cubic CoSe2 (Pa-3): theory against experiment

Heat capacity at 300 K: experiment: 75.6 J/(mol K) (heat capacity, 298.15 K, extrapolated from heat capacity measurements) | calculated: GGA-PBEsol 72.33 J/(K mol CoSe2); r²SCAN 72 J/(K mol CoSe2); PET-OMAD-S (machine-learned potential) 71.1 J/(K mol CoSe2)
Entropy at 300 K: experiment: 97.2 J/(mol K) (standard entropy, 298 K, slightly extrapolated from data up to 282 K, read from graph) | calculated: PET-OMAD-S (machine-learned potential) 90.12 J/(K mol CoSe2); GGA-PBEsol 90.51 J/(K mol CoSe2)
Formation energy: experiment: -92.5 kJ/mol, or -0.32 eV/atom (formation enthalpy, 298.15 K, from cell measurements at 343 to 431 K, electrochemical cell); -105.5 kJ/mol, or -0.3645 eV/atom (formation enthalpy, 298.15 K, selected mean of calorimetric and electrochemical cell values) | calculated: LAK -0.253 eV/atom; LDA -0.413 eV/atom; revTPSS -0.304 eV/atom; r²SCAN -0.325 eV/atom; HSE -0.392 eV/atom; GGA-PBEsol -0.377 eV/atom; optB88-vdW -0.299 eV/atom; optB86b-vdW -0.322 eV/atom; vdW-DF2 -0.194 eV/atom; BLYP -0.157 eV/atom; revPBE -0.181 eV/atom; GGA-PBE -0.277 eV/atom; PBE0 -0.399 eV/atom; r2SCAN+D4 -0.357 eV/atom
Debye temperature: experiment: 345 K (calorimetric, low-temperature specific heat) | calculated: GGA-PBE 386 K; r2SCANh 279 K; r²SCAN 361 K; OFR2 392 K; revPBE 368 K; BLYP 326 K; r2SCAN+D4 372 K; vdW-DF-cx 413 K; LDA 439 K; GGA-PBEsol 429.8 K; r2SCAN+rVV10 374 K; revPBE+D3 420 K; B3LYP 321 K; HSE 350 K
Density: experiment: 7.162 g/cm³ (trogtalite, 298 K, X-ray cell volume); 7.09 g/cm³ (trogtalite, pyrite type, cubic) | calculated: vdW-DF-cx 7.51 g/cm³; r²SCAN 7.07 g/cm³; GGA-PBEsol 7.648 g/cm³; GGA-PBE 7.19 g/cm³; revTPSS 7.44 g/cm³; r2SCAN+rVV10 7.18 g/cm³
Lattice constant a: experiment: 5.859 Å; 5.85 Å (C2 (pyrite type)); 5.86 Å (cP12); 5.859 Å (diffraction) | calculated: OFR2 5.803 Å; MS2 5.847 Å; RPBE 5.914 Å; GGA-PBEsol 5.732 Å; r2SCANh 5.918 Å; vdW-DF2 6.14 Å; optB88-vdW 5.858 Å; r2SCAN+D4 5.855 Å; vdW-DF-cx 5.766 Å; optB86b-vdW 5.802 Å; r²SCAN 5.883 Å; LDA 5.683 Å; revPBE+D3 5.74 Å; GGA-PBE 5.847 Å